DFT results

orthorhombic HTeO3 (Pna21, orthorhombic), point defect V_O, site 4a at 0.15 0.84 0.22, in equilibrium with the phases into which the crystal would decompose / r2SCAN+rVV10 with HSE06 band edges (remark: further charges may be stable) / formation energy at the VBM for charge state +2 -0.70 eV / formation energy at the VBM for charge state +1 -0.08 eV / formation energy at the VBM for charge state 0 0.54 eV
BaCa2LaPd (P4/mmm) / DFT (r2SCAN) / electric field gradient (EFG) V_zz at palladium nuclei 18.2 ×10²¹ V/m² / electric field gradient asymmetry η at the palladium nucleus 0.00 / modulus of the palladium nuclear quadrupole coupling e²Qq/h 290 MHz / highest nuclear quadrupole resonance frequency of palladium 87.1 MHz
monoclinic TaW3S7Se (Cm, monoclinic), point defect S_i[0], 24-atom cell / rVV10 (remark: doubtful: the average over energy may be far from the value at the Fermi level itself, and can even change the other way) / DOS near E_F (about ±0.4 eV) 0.247 states/eV per atom
amorphous O63.64Zr18.18Al18.18, point defect Si_O, mean over sites / DFT (r2SCAN) (remark: the same calculation in HSE06 failed its lab check; a learned potential made the glass) / charge-state transition level (2+/+) referenced to the VBM 3.31 eV / charge-state transition level (+/0) referenced to the VBM 2.99 eV / charge-state transition level (0/−) referenced to the VBM 3.72 eV / charge-state transition level (−/2−) referenced to the VBM 3.58 eV / charge-state transition level (2+/0) referenced to the VBM 3.15 eV / charge-state transition level (0/2−) referenced to the VBM 3.65 eV
tetragonal CaAgRhF6 (P42nm, tetragonal) / DFT (r2SCAN) / highest linear electro-optical (Pockels) coefficient 6.40 pm/V / maximum n³r 31.1 pm/V / maximum electro-optic figure of merit n³r/ε (ε along the field) 5.27 pm/V
tetragonal BaAu2F12 (P-4m2, tetragonal), p-type conduction / r2SCAN + spin-orbit coupling (remark: The holes are so heavy that they may hop rather than move in bands, which the calculation assumes) / (PF/τ)_max (300 K) 9.3 ×10¹⁰ W/(m K² s) / (PF/τ)_max (600 K) 14 ×10¹⁰ W/(m K² s) / (PF/τ)_max (900 K) 13 ×10¹⁰ W/(m K² s)
tetragonal CrFe2ScN (P4/mmm, tetragonal) / hybrid DFT (HSE06) / DOS near E_F (about ±0.4 eV) 0.352 states/eV per atom / spin polarisation near the Fermi level -22.97 % / max. atomic spin moment m_s 2.999 Bohr magnetons
orthorhombic Zr5Ru6Al (Immm, orthorhombic) / DFT (r2SCAN) / formation energy per atom -0.7 eV atom⁻¹
orthorhombic Zr3Pd4Ge4 (Immm, orthorhombic) / DFT (r2SCAN) (remark: metallic, and in good metals electrons carry most of the heat) / bulk-to-shear modulus ratio 2.15 / speed of longitudinal sound waves 5.44 km s⁻¹ / transverse acoustic velocity 2.91 km s⁻¹ / Debye velocity 3.25 km s⁻¹ / Debye temperature (Θ_D) 377 K / theoretical minimum κ_L 0.95 W m-1 K-1
Ta3Mo2 (I4/mmm) / DFT (r2SCAN) / number of 5d electrons per tantalum atom in filled states 3.9 / barycentre of the filled part of the Ta 5d band referenced to the Fermi energy -1.93 eV / number of 4d electrons per molybdenum atom in filled states 5.4 / barycentre of the filled part of the Mo 4d band referenced to the Fermi energy -1.92 eV
karrooite (MgTi2O5) (Cmcm, orthorhombic) / DFT-PBEsol / V/N 11 A^3/atom; vs observed: volume = 11.37 Å³/atom (diffraction)
monoclinic CuTeSe4 (P2/c, monoclinic) / r2SCAN+rVV10 / electric field gradient (EFG) V_zz at copper nuclei 3.51 ×10²¹ V/m² / electric field gradient asymmetry η at the copper nucleus 0.32 / modulus of the copper nuclear quadrupole coupling e²Qq/h 18.7 MHz / highest nuclear quadrupole resonance frequency of copper 9.50 MHz / electric field gradient (EFG) V_zz at tellurium nuclei -71.2 ×10²¹ V/m² / electric field gradient asymmetry η at the tellurium nucleus 0.12
orthorhombic Sr3GeO(100)/cubic BN(110) heterojunction / r2SCAN+rVV10 with HSE06 band edges / VBO (Sr3GeO relative to BN) 4.33 eV / CBO (Sr3GeO relative to BN) -0.801 eV
amorphous (SiO2)0.682(La2O3)0.176(CaO)0.141 / r2SCAN+rVV10 (remark: a learned potential made the glass) / electronic contribution to the dielectric constant 2.98 / static permittivity ε_s 10.9
orthorhombic Sc3Ni4Ge4 (Immm, orthorhombic) / DFT (LDA) / DOS near E_F (about ±0.4 eV) 0.573 states/eV per atom
monoclinic NH4Fe(HCO2)Cl2 (C2/c, monoclinic) / r2SCAN+U+rVV10 / average volume of nitrogen atoms by Bader partitioning 16.1 Å³ / average volume of hydrogen atoms by Bader partitioning 3.4 Å³ / average volume of iron atoms by Bader partitioning 10.3 Å³ / average volume of carbon atoms by Bader partitioning 6.6 Å³ / average volume of oxygen atoms by Bader partitioning 15.8 Å³ / average volume of chlorine atoms by Bader partitioning 29.9 Å³
Sn2GeSi (P-4m2), -1.5% biaxial strain in the (001) plane, other dimensions held / GFN1-xTB (tight binding) / energy difference ΔE with respect to the unstrained lattice 5.774 meV atom⁻¹ / average in-plane normal stress (+ tensile, − compressive) -2.282 GPa
rock-salt RbCl, point defect V_Cl[0], net charge 0, unpaired electrons: 1 / RPA+ on r2SCAN's orbitals (remark: this method missed its lab check) / defect formation energy (reference: ½ Cl2, isolated molecule) 4.86 eV
rhombohedral Li2Ta4O11 (R-3c, rhombohedral), p-type conduction / HSE06 + spin-orbit coupling / Seebeck coefficient at 600 K and a carrier concentration of 1e+18 cm⁻³ 724 μV/K / Seebeck coefficient at 600 K and a carrier concentration of 1e+19 cm⁻³ 526 μV/K / Seebeck coefficient at 600 K and a carrier concentration of 1e+20 cm⁻³ 333 μV/K / Seebeck coefficient at 600 K and a carrier concentration of 1e+21 cm⁻³ 169 μV/K
TiCuGaAl (Pmmm) / DFT (r2SCAN) / Re ε_r at 633 nm wavelength 5.7 / imaginary permittivity ε″ at 633 nm 17
Mg3(BO3)2 (Pnnm), interstitial H / r2SCAN with HSE06 band edges / charge-state transition level (+/−) referenced to the VBM 4.47 eV / charge-state transition level (+/−) under the CBM 2.79 eV
orthorhombic InCl2 (Pnna, orthorhombic) / r2SCAN+rVV10 (remark: without LO-TO splitting) / ω_max(Γ) 334 cm^-1
triclinic Cs3Mo4O4(PO4)3 (P1, triclinic) / hybrid DFT (HSE06) / calculated energy band gap 1.4 eV
tetragonal Mg2CuZn (P4/mmm, tetragonal) / DFT (r2SCAN) / modulus of the copper nuclear quadrupole coupling e²Qq/h 3.39 MHz / highest nuclear quadrupole resonance frequency of copper 1.69 MHz / electric field gradient (EFG) V_zz at zinc nuclei -0.50 ×10²¹ V/m² / electric field gradient asymmetry η at the zinc nucleus 0.00 / modulus of the zinc nuclear quadrupole coupling e²Qq/h 1.46 MHz / highest nuclear quadrupole resonance frequency of zinc 0.439 MHz